First-principles data

* YBC (Cmcm, orthorhombic): DFT (PBEsol) formation energy -0.48 eV per atom
* Li4Co5O10 (R-3m): r2SCAN meta-GGA (remark: the magnetic order is undecided) largest atomic moment 0.32 μB, magnetisation 0.00 T, size of the spin polarisation at Fermi level 0.0 %, lead of parallel spins over the best other order -4 meV per magnetic atom
* aluminum nitride: PET-OMAD-S (machine-learned potential) mean lattice thermal conductivity at 300 K 298.2 W/(m K), lattice thermal conductivity across the c axis at 300 K 310.8 W/(m K), lattice thermal conductivity along the c axis at 300 K 273.1 W/(m K), mean lattice thermal conductivity at 300 K with a single isotope of each element 298.6 W/(m K) [measured: thermal conductivity 2.85 W/(cm K), or 285 W/(m K) (2H), thermal conductivity 180 W/(m K) (ceramic, sintered), thermal conductivity 285 W/(m K) (300 K)]
* anti-Ruddlesden-Popper Ca4Sb2O: r2SCAN+rVV10 calculated band gap 1.23 eV
* orthorhombic Ni3Sb: PBEsol+DMFT at 600 K with a fixed double counting, paramagnetic paramagnet's gap by DMFT 0.0 eV, mass enhancement by DMFT 1.5, electronic heat capacity coefficient γ by DMFT, per formula unit 9.9 mJ/(mol K²), largest instantaneous local moment along one axis by DMFT 0.97 μB, paramagnet's largest lasting local moment along one axis by DMFT 0.1 μB
* Al2S3 (P3m1): r2SCAN meta-GGA net magnetic moment 0.00 μB per atom
* AlMgLiH6 (P2_1, monoclinic): r2SCAN meta-GGA density 1.34 g/cm³, cohesive energy 2.51 eV/atom
* NiZr2 (I4/mcm, tetragonal), at 3 GPa: r2SCAN meta-GGA resistivity times mean free path, ρλ (along c) 16.00 10⁻¹⁶ Ω m²
* Rh2CuS4 (I4_1/amd, tetragonal), Ag on the Cu site, 1 in 4: DFT (PBEsol) lattice constant a 6.910 Å, lattice constant c 9.819 Å, mean distance from the doped site to its 4 nearest neighbours 2.402 Å, change in volume per atom 2.100 %
* TiTl2F6 (P-3m1, trigonal): r2SCAN meta-GGA density 6.53 g/cm³, cohesive energy 4.57 eV/atom
* Bi4Mg5Sr (P-3m1, trigonal): r2SCAN+rVV10 density 5.86 g/cm³, energy above competing phases 4 meV/atom, cohesive energy 2.65 eV/atom
* NaLiGd2O4 (P2/c): r2SCAN meta-GGA net magnetic moment 0.00 μB per atom
* GaBAs2 (P-4m2, tetragonal), -1.2% biaxial strain in the (001) plane: DFT (PBE) energy relative to the unstrained cell 3.369 meV/atom, mean in-plane stress, positive in tension -2.135 GPa
* Li4MnO4F (I-4): HSE06 hybrid DFT calculated band gap 3.68 eV
* 211 MAX phase AlTi2C, +1.5% biaxial strain in the (0001) plane: DFT (PBE) volume 14.3 Å³ per atom
* C15 Rh2La (Fd-3m, cubic): DFT (PBEsol) resistivity at 300 K 27.7 μΩ cm
* MoRuCSi (P3m1, trigonal): MACE-MPA-0 (machine-learned potential) (remark: without LO-TO splitting) highest zone-center phonon frequency 421 cm⁻¹
* FeNi2LiO4 (I4/mmm, tetragonal): r2SCAN meta-GGA volume 8.8 Å³ per atom
* V2MnO5 (P-1, triclinic): r2SCAN+U largest atomic moment 3.94 μB, magnetisation 0.97 T, lead of parallel spins over the best other order 20 meV per magnetic atom
* AlInGa2Sb3As (Pm): r2SCAN meta-GGA formation energy -0.24 eV per atom
* HoP (Fm-3m): PBEsol, at 300 K with vibrations volume at 300 K with vibrations by PBEsol 21.72 Å³ per atom [measured: volume 22.19 Å³/atom (diffraction)]
* Mo2TaN3 (P-62m, hexagonal): MACE-MPA-0 (machine-learned potential) formation energy -0.57 eV per atom
* GaMgBa (P4/nmm, tetragonal): DFT (PBEsol) volume 29.3 Å³ per atom
* rhombohedral KO3Nb (R3m, rhombohedral): PET-OMAD-S (machine-learned potential) elastic constant C44 33.57 GPa, Poisson's ratio (Hill average) 0.340, longitudinal speed of sound in a polycrystal 6.255 km/s, transverse speed of sound in a polycrystal 3.080 km/s, elastic Debye temperature 439.4 K